We ran GGA-PBEsol on HfIr2Ga (I4/mmm) (-2.4% biaxial strain in the (001) plane, other dimensions held) and found that its calculated bandgap energy is 0.00 eV.

We ran r²SCAN on La2OSeCl2 (Pmc21) and found that its electron density-of-states effective mass is 2.6 m0, its CB effective density of states at 300 K is 1e+20 cm⁻³, its energy of the next conduction band above the lowest one is 0.70 eV, its mh is 0.81 m0, its DOS effective mass m*_DOS (holes) is 2.1 m0 and its valence band effective density of states Nv at 300 K is 7.5e+19 cm⁻³.

When ruthenium trioxide (P6322) is calculated with r²SCAN, the formation enthalpy is -0.84 eV atom⁻¹.

When ScMgPt (Cmcm) is calculated with r²SCAN, the net spin moment is 0.00 μB/atom.

We ran GGA-PBEsol on cubic perovskite barium zirconate ((110)-plane biaxial strain: -3%) and found that its V/N is 14.0 Å3/atom. In experiments on unstrained BaZrO3 (Pm-3m), the volume is 14.73 Å³/atom (diffraction).

We ran PBEsol+DMFT on orthorhombic GdTiO3(001) (t_film = 10.7 Å) and found that its highest long-lived on-site d-electron moment in the paramagnetic (PM) phase is 0.617 μ_B, its maximum short-time (τ = 0) d-shell moment is 1.364 μ_B and its mass enhancement factor is 2.284.

We ran r2SCAN+rVV10 on Pm-3m Ca3BiN(110) on P-62m SrAs(10-10) and found that its work of separation is 1.09 J m-2, its closest atomic contact across the interface is 2.91 angstrom and its interfacial dipole energy is -0.364 eV.

When orthopyroxene manganese metagermanate is calculated with r²SCAN, the formation enthalpy is -1.88 eV atom⁻¹.

When Ta4Nb2In3C3 (C2/c) is calculated with r²SCAN, the distance between the nearest tantalum and carbon atoms is 2.17 angstrom, the distance between the nearest niobium and carbon atoms is 2.20 angstrom and the distance between the nearest niobium and indium atoms is 3.01 angstrom.

When CaPd7Sb2 (I4/mmm) is calculated with r²SCAN, the L* value is 78, the CIELAB a* is 1, the CIELAB b* (+ yellow, − blue) is 0.00 and the chroma C* is 1.

We ran HSE on an aluminum vacancy defect (Vac_Al) in amorphous aluminum-hafnium-oxygen (25 at.% Al, 12.5 at.% Hf and 62.5 at.% O) (mean of the individual site values) (remark: this method missed its lab check; a learned potential made the glass; only 1 of 6 sites gave a value) and found that its vertical level position in the gap measured from EV, charge change -1 to -2 is 6.07 eV and its vertical charge transition level below the CBM, charge -1 to -2 is -0.56 eV.

We ran r2SCAN+U on A-site-ordered perovskite YMn3Al4O12(211) (O-terminated, with YAl (out of YMnAl2), O, O and O beneath and, on the other side, O-terminated, with MnAl (out of YMnAl2) and O beneath) and found that its average surface energy is 1.85 J m-2, its occupied surface-state energy relative to the VBM is 0.73 eV, its energy of the lowest unoccupied surface state below the CBM is 0.62 eV and its azimuthally averaged mean surface stress (tensile > 0) is 0.3 N/m.